1. wolframite-type WMgO4, uniaxial strain ∥ [010]: -1%: HSE06+BSE EB of the lowest-lying direct exciton 1.156 eV, lowest bright exciton energy 4.028 eV, refractive index n at 589 nm with electron-hole interaction 2.196 [measured: unstrained WMgO4 (P2/c): refractive index = 1.988 (at 633 nm, least principal value, prism coupler)]
2. almandine (Al2Fe3Si3O12): vdW-DF2 (remark: in its own antiferromagnetic order) total magnetic moment per atom 0.00 Bohr magnetons per atom
3. UPbBr6 [C2/c]: r²SCAN+rVV10 total magnetic moment per atom 0.25 Bohr magnetons per atom
4. (0 0 1) AlCs3As2 surface [P21/c], terminated by Cs over Cs and As, from the bulk band edges: r²SCAN+rVV10 surface ionization potential (IP) 2.06 eV
5. chalcopyrite GaAgS2, face: (0 0 1): r²SCAN+rVV10, with faces that a learned potential relaxed and DFT didn't formation energy of a 5 nm nanoparticle from MLIP-relaxed slabs (no DFT relaxation) -0.519 eV per atom
6. ordered CdSe0.75S0.25 [Amm2]: HSE06 CdSe–CdS mixing energy (P42/mnm endmembers as reference) 4.299 meV per atom
7. Zn4Ba3Si4 [Immm]: r2SCAN bulk modulus K 54 GPa
8. BiIr2Ti2As [Pm], Sn(As), 1b site (0.62, 0.5, 0.39), under growth conditions most favorable to the defect: r²SCAN with HSE06 band edges formation energy (EF = Eg/2) -0.52 eV
9. PtCuTlCl6 [P312]: r²SCAN+rVV10 energy above the convex hull 110 meV per atom, cohesive energy per atom 3.06 eV per atom, volumetric mass density 4.75 g/cc, SOC-corrected formation energy -0.767 eV per atom
10. V2NiO6 [Pmma]: r²SCAN+U volumetric mass density 3.63 g/cc, energy above the convex hull of competing phases 29 meV per atom
11. Sc3K3Te5Se [Cm]: TM enthalpy of formation -1.37 eV per atom
12. SnHfS4 [C2/m]: HSE06 calculated minimum vertical gap between the valence and conduction bands 1.54 eV, calculated Eg^SOC 0.88 eV, calculated minimum direct band gap with spin-orbit coupling 1.52 eV
13. PdIrLi2N [P4/mmm]: r2SCAN V/N 12.0 Å³ per atom
14. Sr2PtCmO6 [P21/c]: HSE06 calculated Eg (one spin channel) 4.06 eV
15. (0 0 1) Ni3Co7 surface [Amm2], terminated by CoNi over 2 Co and, on the other side, terminated by CoNi over CoNi and 2 Co: r2SCAN average surface formation energy 2.46 J/m^2, half the trace of the mean surface stress tensor (tensile positive) 3.0 N/m
16. Hg2SeTe [R3m], on the lattice of Cd2SeTe: r2SCAN lowest q = 0 optical phonon frequency ν_opt (minus sign if imaginary) 15.17 cm⁻¹
17. GeSi3 [P3m1], at 2 GPa: HSE06 calculated smallest direct gap 1.451 eV
18. Ti5ON4 [Immm]: r2SCAN titanium 3d density of states at the Fermi energy per eV per titanium atom 0.87, oxygen 2p density of states at the Fermi energy per eV per oxygen atom 0.12, nitrogen 2p density of states at the Fermi energy per eV per nitrogen atom 0.11
19. AlPdBa2 [R3m]: r²SCAN+rVV10 imaginary part of the interband dielectric function at 3 eV 3.4, imaginary part of the interband dielectric function at 5 eV 2.2
20. Cs2LiFeH6 [P-3m1]: r2SCAN Vzz(Cs) 7.67 ×10²¹ V/m², ηQ(Cs) 0.13, Cs quadrupolar coupling magnitude 0.636 MHz, highest Cs NQR frequency 0.136 MHz, Vzz(Li) -0.32 ×10²¹ V/m², ηQ(Li) 0.04
21. Tb2Na3SbTe6 [C2/m]: r²SCAN+rVV10 energy separation ΔE to the next valence band 0.13 eV
22. LiNbO3-type TiZnO3 [R3c]: r2SCAN V/N 10.2 Å³ per atom
23. Cu2ScCa [P4/mmm]: r2SCAN width of the energy range where the principal components of Re ε differ in sign 0.00 eV, average interband ε₂ between 800 and 2500 nm 24
24. Cu2HgSnTe2S2 [C2]: HSE06 calculated minimum vertical gap between the valence and conduction bands 0.55 eV, calculated Eg^SOC 0.46 eV
25. Ac2NI2Cl [Ibam], at 300 K: r²SCAN+rVV10 median heat-carrier speed in the most thermally conductive direction 1.5 km s⁻¹, median lifetime of phonons carrying heat along the best-conducting direction 6.2 ps
26. Al5Rh3Mg2 [C2/c]: r2SCAN real part of the relative permittivity at 633 nm -2.1, ε2 at 633 nm 18
27. InNb4Hf [Cmmm]: r2SCAN enthalpy of formation 0.00 eV per atom
28. KBrO4 [Pnma]: r2SCAN n-type DOS effective mass 0.81 m_0, effective density of states in the conduction band at room temperature 1.8e+19 per cm³, energy offset of the second conduction band from the first 0.47 eV, hole eff. mass 10 m_0, hole DOS mass mdh 15 m_0, effective density of states in the valence band at room temperature 1.4e+21 per cm³
29. C8H6S2 [P21/c]: PBEsol+D3(BJ) (remark: doubtful: it includes the strain energy of another functional's geometry) enthalpy of formation 0.06 eV per atom
30. Hg2Pt [P4/mmm]: LAK V/N 24.6 Å³ per atom [measured: volume = 21.33 Å³/atom (diffraction)]
31. (0 1 0) PdBa8O2 surface [C2/m], terminated by 2 Ba over Ba4PdO2: r²SCAN+rVV10 Δz of surface Ba (positive away from the slab center) 0.04 angstrom
32. SnInSe3 [P-1], holes: r²SCAN + SOC (remark: The undoped crystal's own electrons and holes change the coefficient by 10 μV/K or more up to 10²¹ per cm³ at 300 K, up to 10²¹ at 600 K and up to 10²¹ at 900 K, and the second set's often at heavier doping and lower temperature too. Those values, of which some even have their sign reversed, hang on the overlap, and on giving electrons and holes the same relaxation time. r2SCAN can close a real gap. HSE06 gives these bands no gap) S (600 K, doping 1e+18 cm⁻³) 1 μV K⁻¹, S (600 K, doping 1e+19 cm⁻³) 1 μV K⁻¹, S (600 K, doping 1e+20 cm⁻³) 1 μV K⁻¹, S (600 K, doping 1e+21 cm⁻³) -2 μV K⁻¹